crystal, space group, system, functional, result, observed
Fr2HfCl6, P-3m1, -, SG4, E_f -1.95 eV per atom, -
AgHgAsS3, Cc, -, r²SCAN+rVV10, mean atomic volume 21.9 Å3/atom, volume 21.86 Å³/atom (diffraction)
La7Ga3N2, Cmmm, -, r2SCAN meta-GGA, 400–700 nm absorption cross section per volume of a sphere in water in the small-particle limit 22 μm²/μm³; 700–1350 nm absorption cross section per volume of a sphere in water in the small-particle limit 4.8 μm²/μm³, -
W2Co3Pt4, C2/m, -, r2SCAN meta-GGA, magnetic polarization J 0.021 T; spin polarization at the Fermi level -48 %, -
CuV2O6, P-1, -1% uniaxial strain along [001], PBEsol+DMFT, largest lasting magnetic moment of any d shell in the paramagnetic regime 0.803 Bohr magnetons; largest instantaneous d-electron local moment 0.933 Bohr magnetons, -
Sr(NO3)2, Pa-3, (111) surface, r²SCAN+rVV10, surface energy 0.37 J/m2, -
Ti2Co2Ag, Immm, -, PET-OMat-S (machine-learned potential), lowest zone-center optical phonon frequency (negative if imaginary) 83.48 cm^-1, -
TaV3Se8, R-3m, -, r²SCAN+rVV10, magnetic polarization J 0.18 T; spin polarization at the Fermi level 78 %, -
Ba4MnRuO8, Cmmm, -, HSE06 hybrid DFT, calculated direct gap E_g^dir 1.97 eV, -
C10H11BrO3, Cc, -, r²SCAN+rVV10, ∂E_g/∂p -15.6 meV/GPa; calculated slope of E_g versus the natural logarithm of volume 0.20 eV; calculated slope of the minimum direct gap vs. ln(V/V_0) 0.22 eV; inverse volume compressibility 13.1 GPa, -
Ti3Sn, Cmcm, -, r2SCAN meta-GGA, g(E_F) 0.71 per eV per atom, -
YPt2Sn, P6_3/mmc, -, DFT (PBEsol), calculated E_g 0.00 eV, -